Compound	Symmetry	Theory	Vibrational contribution to the entropy at 50 K [J/(mol K)]	Vibrational contribution to the entropy at 100 K [J/(mol K)]	Vibrational contribution to the entropy at 200 K [J/(mol K)]	Vibrational contribution to the entropy at 298 K [J/(mol K)]	Vibrational contribution to the entropy at 600 K [J/(mol K)]	Vibrational contribution to the entropy at 1000 K [J/(mol K)]	experiment
ScAlN2	Pmc21	r2SCAN	1.6	8.4	30.8	53.6	109.6	157.2	-
Y4Al2O9	P21/c	r2SCAN	14	61	176	276	498	678	-
ZnMgNI	Pnma	r2SCAN	18.4	48.4	92.8	124.4	187.6	236.8	-
Cu₂SiTe₃	Cc	r2SCAN+rVV10	35.4	90.0	172.2	227.4	328.8	404.4	-
AlCs₃Ge₂O₇	C2/c	r2SCAN	61	143	266	359	554	711	-
Gd2W2O9	P21/c	r2SCAN	22	74	179	268	460	618	standard entropy 361 J/(mol K) (298 K)
TeSeO₄	Cc	r2SCAN	18.0	48.0	102.0	144.6	234.6	307.8	-
Al₂Rb₂Sb₂O₇	P3̄m1	r2SCAN	42	113	229	320	512	668	-
FeTiP	Pnma	r2SCAN	2.1	13.5	43.2	67.2	115.5	153.0	-
Na3WO4Cl	P4/nmm	r2SCAN	23.4	76.5	171.9	241.2	380.7	490.5	-
Zn₂CdMg₂Te₅	I4̄m2	r2SCAN+rVV10	75	174	317	410	581	707	-
Ru₆Nb₇B₈	P6/m	r2SCAN	13	86	265	414	735	991	-
ZnTe	P6₄22	r2SCAN+rVV10	14.0	35.4	65.2	84.2	118.4	143.8	ZnTe (zincblende, F-43m): standard entropy 77.8 J/(mol K) (298 K)
VGaMg₂O₆	R3	r2SCAN	7	31	97	161	307	427	-
ScBiO₃	R3c	r2SCAN	12.0	34.0	79.0	116.5	194.5	256.0	-
VO	Pmmn	r2SCAN+U	0.8	5.2	20.0	34.0	64.4	89.0	VO (B1, Fm-3m): standard entropy 38.9 J/(mol K) (298 K)
IrBaSbO₆	P312	r2SCAN	21.6	60.3	134.1	195.3	330.3	439.2	-
GaInCu₂Te₄	I4̄2m	r2SCAN+rVV10	56.0	138.4	256.0	331.2	468.0	569.6	-
BaCu(PO4)F	P212121	r2SCAN	16.0	51.2	118.4	172.0	286.4	381.6	-
Au₂V	Immm	r2SCAN	17.7	48.0	91.5	119.7	171.0	209.1	-
YBa₂Se₃	C2/m	r2SCAN+rVV10	34.8	100.8	192.0	249.0	352.2	428.4	-
Al₂ZnGeN₄	I4̄2m	r2SCAN	3.2	18.4	61.6	105.6	215.2	308.8	-
Pt₂Y₅O₁₂	C2/m	r2SCAN	19	82	234	367	656	887	-
moganite-type AlPO₄	-	r2SCAN	6.6	22.8	57.6	88.8	164.4	232.8	AlPO4 (P3121): standard entropy 90.78 J/(mol K) (298.15 K, evaluated compilation)